## K2SnSb (Pbcm, #57)
r²SCAN results
theoretical band gap: 0.00 eV

## Sc2Co5InSi2 (P4/mbm)
r²SCAN results
electrons per atom (filled shells, In 5p): 2.6
band centre from the Fermi level (filled shells, In 5p): -3.23 eV
electrons per atom (filled shells, Si 3p): 3.0
band centre from the Fermi level (filled shells, Si 3p): -4.29 eV

## CoSbS4 (C2/m, #12), constrained to the CoAsS4 lattice
r2SCAN+rVV10 results
lowest optical phonon at the zone centre (negative if imaginary): 124.4 cm⁻¹

## interface of AlAsP (25% P) with MgS, coherently strained to (110)-oriented GaAs
HSE06 + SOC results
remark: this method failed a lab check: barrier for electrons
electron barrier from the first layer into the second: 0.297 eV

## Rb2ScNpTe4 (P2/m)
r2SCAN+rVV10 results
field gradient Vzz (Sc): 0.50 ×10²¹ V/m²
field gradient's asymmetry (Sc): 0.73
quadrupole coupling size (Sc): 2.66 MHz
highest NQR line (Sc): 0.538 MHz

## AgSbF6 (Ia-3), interstitial F
r2SCAN with HSE06 band edges results
remark: further charges may be stable; From another starting structure this defect rearranged the whole cell, so a lower form exists, its energies are upper limits, and its levels may be wrong
unpaired electrons (charge 0): 1
unpaired electrons (charge -1): 0.00

## MoWPt10 (C2/m, #12)
AM05 results
remark: doubtful: it includes the strain energy of another functional's geometry
energy of mixing from WPt5 and MoPt5 in the Cmmm structure: -0.369 meV/atom

## MgCd3O4 (Cmmm, #65)
HSE06 + SOC results
undoped Seebeck coefficient (a, 900 K): -417 μV/K
undoped Seebeck coefficient (b, 900 K): -313 μV/K
undoped Seebeck coefficient (c, 900 K): -403 μV/K

## C14 CaMg2
HSE06 results
volume: 28.6 Å³/atom
measured: volume = 28.74 Å³/atom (293 K, diffraction)

## amorphous Si30Ge17Se53
r2SCAN with HSE06's shift results
remark: a learned potential made the glass
refractive index at 1550 nm: 2.653

## InVO4 (Cmcm), at 10 GPa
HSE06+BSE results
binding energy of the lowest direct exciton: 1.275 eV
energy of the lowest bright exciton: 3.553 eV
refractive index at 589 nm with excitons: 2.064

## In2RhS4 (Imma)
HSE06 results
theoretical band gap with spin-orbit coupling: 0.00 eV

## LaMg4Rh (Pmma)
r²SCAN results
unscreened plasma energy of free electrons: 3.50 eV
least unscreened plasma energy over polarisations: 2.66 eV
lowest plasmon: 10.91 eV
plasmonic quality −ε1/ε2 at 633 nm: 0.67
sunlight absorbed by an opaque piece: 35 %
daylight through a 10 nm film: 34 %

## NiSnF4 (P-1)
r2SCAN+U results
sizes of spin moments (with spin-orbit coupling, Ni): 1.75 μB

## orthorhombic perovskite NaOsO3, Vac_{Na}^0, μ_Na at the Na-rich limit
r²SCAN results
unrelaxed formation energy: 3.44 eV

## RbCaAsO4 (Cmcm, #63)
r²SCAN results
electron effective mass: 0.47 m_e

## La2RhAg (P2_1/m, #11)
r²SCAN results
field gradient Vzz (Rh): -5.53 ×10²¹ V/m²
field gradient's asymmetry (Rh): 0.61
field gradient Vzz (Ag): 6.64 ×10²¹ V/m²
field gradient's asymmetry (Ag): 0.46

## NiAsSe (P2_13, #198), (210) surface plane, top layer half a plane of Ni, then AsSe
r²SCAN results
outer atoms move out from slab middle (Ni): -1.28 Å

## HAsTeO5 (P2_1/c, #14)
HSE06+D3 results
theoretical least direct gap: 5.06 eV
theoretical band gap with spin-orbit coupling: 4.98 eV
density: 4.65 g/cm³
energy above competing phases: -2 meV/atom

## YAlO2S (P4mm, #99), constrained to the BiAlO2S lattice
PBEsol results
remark: without LO-TO splitting
highest zone-center phonon: 566 cm-1

## Sb8Te9 (R-3m, #166)
r2SCAN+rVV10 results
rms displacement at 298 K (Sb, c): 0.149 Å
rms displacement at 298 K (Sb, perpendicular to c): 0.111 Å
rms displacement at 298 K (Te, c): 0.119 Å
rms displacement at 298 K (Te, perpendicular to c): 0.101 Å

## Ta2PtAg3 (R-3m, #166)
PET-MAD-S 1.6 (machine-learned potential) results
shear modulus (Hill average): 65.54 GPa
Young's modulus (Hill average): 175.8 GPa
elastic constant C11: 283.3 GPa
elastic constant C12: 152.8 GPa
elastic constant C13: 126.7 GPa
elastic constant C33: 281.0 GPa

## SnGeSe4 (C2/c, #15)
MACE-MPA-0+D3(BJ) (machine-learned potential) results
shear modulus (Hill average): 15.61 GPa
Young's modulus (Hill average): 39.41 GPa
Poisson's ratio (Hill average): 0.263

## LuZr2N3 (P-3m1, #164), Vac_{N}^0, μ_N at the N-rich limit
r²SCAN results
formation energy: 3.78 eV

## MnFeIn2O6 (P31m)
r2SCAN+U results
formation energy: -1.89 eV/atom

## Sr3CaTi4O12 (C2, #5)
r²SCAN results
electron effective mass: 0.87 m_e

## BaNiRhGe2 (I-4m2, #119)
SevenNet-l3i5 (machine-learned potential) results
remark: doubtful: it relaxed to a cell whose proportions differ from the given one's by over 8%
lowest optical phonon at the zone centre (negative if imaginary): 68.32 cm⁻¹

## Hf2ZrIrCu2Al3 (Amm2)
r²SCAN results
unscreened plasma energy of free electrons: 3.08 eV
least unscreened plasma energy over polarisations: 2.60 eV
lowest plasmon: 16.54 eV
sunlight absorbed by an opaque piece: 46 %
daylight through a 10 nm film: 26 %
width of hyperbolic range: 0.00 eV

## HgZn3O4 (Pmn21)
r2SCAN + SOC results
valence spin splitting: 2 meV
valence spin splitting coefficient α: 0.41 eV Å
conduction spin splitting: 1 meV
conduction spin splitting coefficient α: 0.18 eV Å

## V4PbC2As (P-6m2), on the lattice of V4GaC2As
HSE06 results
theoretical band gap: 0.00 eV

## Ti3W(PO4)6 (R3, #146), C_{O}, Wyckoff 9b, (x, y, z) = (0.18, 0.72, 0.83)
r2SCAN with HSE06 band edges results
remark: further charges may be stable
transition level above valence band (+1/0): 2.86 eV
transition level below conduction band (+1/0): 1.07 eV
transition level above valence band (0/-1): 3.46 eV
transition level below conduction band (0/-1): 0.48 eV

## Nb4Ga2BC (P-31m, #162)
BEEF-vdW results
volume: 15.0 Å³/atom